| compound | symmetry | case | method | remark | result | experiment |
|---|---|---|---|---|---|---|
| orthorhombic ErZrNi | No. 62 | - | BEEF-vdW | 4f moments left out | net spin moment 0.00 μB/atom | - |
| Ni2GeO4 | Fd-3m | - | r2SCAN+U | - | mass per unit volume 6.03 g/cm3; energy relative to the most stable decomposition products -49 meV/atom | - |
| tetragonal LaPdGe3 | No. 107 | - | DFT (r2SCAN) | - | width of the energy range where the principal components of Re ε differ in sign 0.00 eV; interband ε2 averaged over 800–2500 nm 30 | - |
| tetragonal Hf2CrPd | No. 123 | - | DFT (r2SCAN) | - | net spin moment 0.27 μB/atom | - |
| orthorhombic SrCa2Pt2 | No. 36 | - | DFT (r2SCAN) | - | perceptual lightness L* 71; CIE a* 3; b* coordinate in CIELAB colour space 9; chroma C* 10 | - |
| Y4RhTe2Se | P2/m | - | r2SCAN+rVV10 | - | average net Bader charge per Y atom 1.70 e; average net Bader charge per Rh atom -2.39 e; average net Bader charge per Te atom -1.42 e; average net Bader charge per Se atom -1.56 e | - |
| spherocobaltite (CoCO3) | - | - | DFT (r2SCAN) | - | shear modulus 61 GPa; modulus of elasticity in tension 158 GPa | - |
| monoclinic In4Se5S3 | No. 8 | Cm site ordering, fraction of unlike pairs = 52% | MACE-MPA-0+D3(BJ) (machine-learned potential) | - | E_form -0.44 eV per atom | - |
| Rb2CdF4 | I4/mmm | -0.8% biaxial strain in the (001) plane | DFT (r2SCAN) | - | strain energy Es 0.693 meV/atom; average of the two in-plane principal stresses (tension taken as positive) -0.730 GPa | - |
| α-cristobalite GeO2 | P41212 | +2% biaxial strain in the (110) plane | r2SCAN+D3(BJ)-ATM | - | minimum optical phonon frequency ω_min at the Γ point (imaginary modes negative) 72.78 cm-1; mean clamped-ion dielectric constant 2.783; mean long-wavelength refractive index 1.668 | unstrained GeO2 (P42/mnm): electronic permittivity 4.1 (in the basal plane); unstrained GeO2 (amorphous): refractive index 1.607 (at 589 nm) |
| SrIr2In2 | P4/nmm | neutral In-on-Ir antisite (4-fold site), 30-atom cell | r2SCAN+D3(BJ)-ATM | - | DOS within ~0.4 eV of EF 0.441 states/eV per atom | - |
| P-4m2 Ga2AsP(100) [zincblende (110)] on P21/c Sr2B2O5(100), fit 3 | - | - | r2SCAN+rVV10 | - | work of separation per unit area 0.705 J m-2; closest atomic contact across the interface 1.87 angstrom; dipole-induced potential shift at the interface 1.41 eV | - |
| Ca2PI | R-3m | - | PET-OMAD-S (machine-learned potential) | - | bulk modulus K 34 GPa | - |
| Rb4CuAu3O8 | Cm | at 0.5 GPa | hybrid DFT (HSE06) | - | d_max from Rb to its first coordination shell 3.111 angstrom; (V − V0)/V0 -2.243 % | - |
| tetragonal Mg3BN3 | No. 123 | neutral B monovacancy, supercell of 56 atoms | PBEsol+SOC | doubtful: the moment doesn't fit the electron count, so bands are partly filled on this k-mesh | total spin moment ms of the cell 1.657 μB; max. atomic spin moment ms 0.289 μB; largest magnitude of the atomic orbital moment μL 0.000 μB | - |
| AgBi2RuO8 | Cmmm | at 600 K | DFT (r2SCAN) | - | force from third-order IFCs as % of that from second-order IFCs at classical thermal displacements 25; percentage of the inverse lifetime of heat-carrying phonons due to four-phonon collisions 15; 100 × κC/(κP + κC) 13 | - |
| Ti2FeIr2CuGa2 | P-4m2 | - | DFT (r2SCAN) | - | computed band gap 0.00 eV | - |
| monoclinic SnIrS | No. 14 | holes | HSE06+SOC | - | maximum power factor per unit relaxation time (PF/τ) for Seebeck magnitudes ≥ 100 μV/K at room temperature 3.8 ×10¹⁰ W/(m K² s); maximum power factor per unit relaxation time (PF/τ) for Seebeck magnitudes ≥ 100 μV/K at 600 K 11 ×10¹⁰ W/(m K² s); maximum power factor per unit relaxation time (PF/τ) for Seebeck magnitudes ≥ 100 μV/K at 900 K 24 ×10¹⁰ W/(m K² s) | - |
| TiNbFe4 | F-43m | - | r2SCAN+SOC | - | spin magnetisation 1.05 T | - |
| tetragonal MgRh2In | No. 123 | - | hybrid DFT (HSE06) | - | minimum optical phonon frequency ω_min at the Γ point (imaginary modes negative) 104.9 cm-1 | - |
| In5Bi2 | C2/m | - | r2SCAN+rVV10 | - | In 5s electron count per atom (filled states) 1.4; band center ε_5s − EF of occupied In states -4.61 eV; In 5p electron count per atom (filled states) 1.7; Bi 6s electron count per atom (filled states) 1.8; band center ε_6s − EF of occupied Bi states -10.62 eV; Bi 6p electron count per atom (filled states) 3.0 | - |
| tetragonal FrMnAs | No. 129 | - | r2SCAN+rVV10 | - | principal EFG component Vzz at the As site -0.30 ×10²¹ V/m²; ηQ(As) 0.00; absolute value of the nuclear quadrupole coupling constant of arsenic 2.25 MHz; highest ν_NQR(As) 1.13 MHz | - |
| tetragonal AgHg2AlSe4 | No. 121 | (001) surface, a half-occupied layer of Hg termination above 2 Se | r2SCAN+rVV10 | - | directionally averaged tensile surface stress 0.4 N/m | - |
| wurtz-stannite Cu2ZnSiS4 | - | Ti substituting for Si, substitution level 1/4 | hybrid DFT (HSE06) | - | a-axis lattice constant 7.408 angstrom; lattice parameter b 6.492 angstrom; cell length c 6.177 angstrom; average distance from the dopant site to its 4 nearest neighbors 2.270 angstrom; per-atom volume change ΔV/V0 1.318 % | - |
| BaAu3Si | R3m | (11-20) surface, 10.1 Å film | DFT (r2SCAN) | doubtful: the cells may differ in a second way, such as a distortion that only some of them made, so their differences needn't come from the stated change | WF 3.90 eV | - |
| Al6AsN5 | P31m | - | hybrid DFT (HSE06) | - | computed band gap 3.98 eV | - |
| tetragonal CaAg2Zn2 | No. 139 | - | DFT (r2SCAN) | - | width of the energy range where the principal components of Re ε differ in sign 0.00 eV; interband ε2 averaged over 800–2500 nm 38 | - |
| monoclinic Ba2TaN3 | No. 15 | - | DFT (r2SCAN) | - | square root of the per-axis mean-square displacement (MSD) of Ba at 0 K 0.039 angstrom; square root of the per-axis mean-square displacement (MSD) of Ta at 0 K 0.029 angstrom; square root of the per-axis mean-square displacement (MSD) of N at 0 K 0.064 angstrom | - |
| hexagonal BN | - | Li substituting for B | hybrid DFT (HSE06) | - | zero-phonon line energy E_ZPL for capture of an electron by the defect with charge 0 2.99 eV; lattice reorganization energy λ (e⁻ capture, initial q = 0) 0.57 eV; mean phonon energy Eph for capture of an electron by the 0 charge state 114 meV; lower bound on the Huang–Rhys factor S for electron capture in charge state 0 5.0; classical barrier height Eb for radiationless electron capture at defect charge 0 2.54 eV; luminescence band maximum for radiative capture of an electron by the defect with charge 0 2.41 eV | - |
| monoclinic PdSnSe3 | No. 12 | holes | r2SCAN+SOC | The undoped crystal's own electrons and holes change the coefficient by 10 μV/K or more up to 10¹⁹ per cm³ at 900 K, and the second set's often at heavier doping and lower temperature too. Those values hang on the gap, and on giving electrons and holes the same relaxation time. r2SCAN usually makes a gap too narrow | thermopower at room temperature for a doping level of 1e+18 cm⁻³ 502 μV/K; thermopower at room temperature for a doping level of 1e+19 cm⁻³ 306 μV/K; thermopower at room temperature for a doping level of 1e+20 cm⁻³ 125 μV/K | - |
| monoclinic MgCrF4 | No. 15 | - | r2SCAN+U | - | elastic tensor component C46 0.0 GPa | - |
| monoclinic BiCuO2 | No. 12 | - | DFT (r2SCAN) | - | vibrational frequency with the highest IR intensity 229 cm-1; IIR of the strongest band 586 km/mol; total intensity of the IR-active modes 2357 km/mol; maximum polar LO phonon wavenumber 706 cm-1 | - |